First-principles data

Within HSE06, a (011)-oriented orthorhombic CaCTeO5 surface in Pbca (outermost layer Ca, subsurface CaTeO, from the bulk band edges) is found to have a CBM depth below vacuum of 0.9 eV. 35.1Ta2O5-28.4TiO2-27GeO2-9.5HfO2 glass (mol%) was studied in r2SCAN+rVV10 (remark: a learned potential made the glass), where its optical dielectric constant equals 4.15 and its ε(0) equals 16.9. tetragonal Fr2AgF8 in I4/mmm was studied in HSE06, where its calculated smallest direct band-gap energy E_g,dir equals 2.36 eV and its calculated E_gap with SO coupling equals 2.36 eV. monoclinic K2CuGa3Se6 in C2/c was studied in revPBE, where its V/N equals 29 A^3/atom. In experiments on it, the volume is 26.18 Å³/atom (293 K, diffraction). Within r2SCAN, C11b Ti2Pd is found to have an average net Bader charge per Pd atom of -1.49 e. trigonal Hf4Ge2CN in P-3m1 was studied in r2SCAN, where its Hf 5d orbital occupancy per atom equals 2.9, its occupied Hf 5d band center relative to the Fermi level equals -3.37 eV, its Ge 4s orbital occupancy per atom equals 1.4, its occupied Ge 4s band center relative to the Fermi level equals -9.01 eV, its Ge 4p orbital occupancy per atom equals 2.8 and its occupied Ge 4p band center relative to the Fermi level equals -3.25 eV. monoclinic B2Al4N3As3 in Cm was studied in PET-OMAD-S (machine-learned potential), where its enthalpy of formation equals -0.4 eV per atom. Within PBEsol, orthorhombic Cd4SeTeS2 in Amm2 (-0.8% (100) biaxial strain) is found to have an E_strained − E_unstrained of 1.014 meV per atom and a ⟨σ_∥⟩ (tension positive) of -0.647 GPa. Within a model fitted to full electron-phonon transport (PBEsol, on bands fitted to HSE06's, with spin-orbit coupling), ruarsite (RuAsS) in P21/c is found to have an optimal orientation-averaged p-type S²σ from a model fitted to full e-ph matrix elements of 20 μW/(cm K²). Within r2SCAN, a (001)-oriented tetragonal La4Y4Sc surface in I4/mmm (film thickness 5.1 Å) is found to have a work function Φ of 2.7 eV. Within r2SCAN, orthorhombic Dy3TaO7 in C2221 (for T = 300 K) is found to have a heat-carrier mean free path (median) of 23 nm, a median heat-carrier speed of 2.6 km s⁻¹ and a median τ_ph (heat carriers) of 9.1 ps. tetragonal MnInAlSe4 in I-4 was studied in r2SCAN+rVV10, where its elastic stiffness constant C11 equals 50.3 GPa, its elastic stiffness constant C12 equals 24.4 GPa, its elastic stiffness constant C13 equals 32.9 GPa, its elastic stiffness constant C33 equals 52.6 GPa, its elastic stiffness constant C44 equals 27.6 GPa and its elastic stiffness constant C66 equals 21.5 GPa. A Va(Zr) center in triclinic La4Zr3O12 in P1 (Wyckoff site 1a, x = 0.84, y = 0.7, z = 0.46) was studied in HSE06, where its trap level E_t − E_v (3+/4+) equals 0.38 eV, its trap depth E_c − E_t (3+/4+) equals 5.09 eV, its trap level E_t − E_v (0/+) equals 1.45 eV, its trap depth E_c − E_t (0/+) equals 4.03 eV, its trap level E_t − E_v (-/0) equals 1.49 eV and its trap depth E_c − E_t (-/0) equals 3.99 eV. Ta3Rh in Pm-3n was studied in r2SCAN-L, where its D(E) averaged from about 0.2 eV below to about 0.2 eV above E_F equals 0.485 states/eV per atom. The (010) surface of SrMg3SnN4 in Cm (6.9 Å film) was studied in HSEsol, where its calculated minimum direct band gap equals 0.905 eV. Within r2SCAN, orthorhombic RbKS in Pnma is found to have an enthalpy of formation of -1.2 eV per atom. Within r2SCAN+rVV10 with HSE06 band edges, a Ce(In) center in cubic In4As3P in P-43m is found to have a number of unpaired electrons (q = 0) of 1. triclinic C8H36N4O16P4 in P-1 was studied in r2SCAN+rVV10, where its enthalpy of formation equals -0.9 eV per atom. Within r2SCAN+rVV10, K2SBr2Cl4 in I4/m is found to have an average electron effective mass of 0.52 m_e. monoclinic TlReOCl4 in C2/m was studied in r2SCAN+rVV10, where its size of the spin moment per rhenium atom with spin-orbit interaction included equals 0.66 Bohr magnetons. monoclinic Mg3AlTe4 in P2/m was studied in r2SCAN, where its net magnetic moment μ equals 0.0 μB/atom. Within r2SCAN, hexagonal LaPtGe in P-6m2 is found to have a wavelength of the dip in R(λ) of 500 nm and a R at the reflectance dip of 28 %. Within HSE06, monoclinic AuUI6 in C2/m is found to have a calculated smallest direct band-gap energy E_g,dir of 1.19 eV. Within r2SCAN, orthorhombic Y3AgC in Pnma is found to have an electric field gradient V_zz at Ag of -12.7 ×10²¹ V/m², an EFG asymmetry parameter η at the Ag site of 0.36, an electric field gradient V_zz at C of -0.32 ×10²¹ V/m² and an EFG asymmetry parameter η at the C site of 0.96. Ga substituting for V in wolframite-type InVO4 in P2/c (1 in 4) was studied in PBEsol+SOC, where its total magnetic moment per cell equals 2 Bohr magnetons, its highest spin magnetic moment among all atomic sites equals 0.513 Bohr magnetons and its largest orbital moment magnitude on any atom equals 0.002 Bohr magnetons. tetragonal Ni2PdCuN in P4/mmm was studied in HSE06, where its calculated energy band gap equals 0.0 eV. Within r2SCAN+U, CrRuF6 in R-3 is found to have an average net Bader charge per Cr atom of 2.07 e, an average net Bader charge per Ru atom of 1.89 e and an average net Bader charge per F atom of -0.66 e. Cu2Ga2Se3S in C2 (at 600 K) was studied in r2SCAN, where its frequency below which phonons contribute 50% of κ_L in 100 nm grains equals 45 cm-1 and its frequency below which phonons contribute 90% of κ_L in 100 nm grains equals 89 cm-1. Within r2SCAN, Ba2CaZn2 in P4/mbm is found to have a d ln μ/d ln V of the magnetic moment μ of 2.47 and a bulk modulus under hydrostatic loading of 18.9 GPa. tetragonal Cs4US5 in I4 was studied in r2SCAN+rVV10, where its electric field gradient V_zz at Cs equals -6.35 ×10²¹ V/m², its EFG asymmetry parameter η at the Cs site equals 0.89, its Cs quadrupolar coupling constant C_Q (absolute value) equals 0.527 MHz, its highest nuclear quadrupole resonance frequency of cesium equals 0.103 MHz, its electric field gradient V_zz at U equals 61.6 ×10²¹ V/m² and its EFG asymmetry parameter η at the U site equals 0.00. The Ge(Si)–Hf(Si) center in β-silicon nitride was studied in HSE06 (remark: some electrons of Hf_Si(-2) may be the host's own), where its complex binding energy for E_F at the CBM (energy released on pairing) equals -1.10 eV. Within r2SCAN+rVV10, 30.6Al2O3-38.7ZrO2-16.9Ta2O5-13.7Nb2O5 glass (mol%) (remark: a learned potential made the glass) is found to have a harmonic vibrational heat capacity per unit mass at 500 K of 0.550 J g⁻¹ K⁻¹ and a harmonic vibrational heat capacity per unit mass at 600 K of 0.573 J g⁻¹ K⁻¹.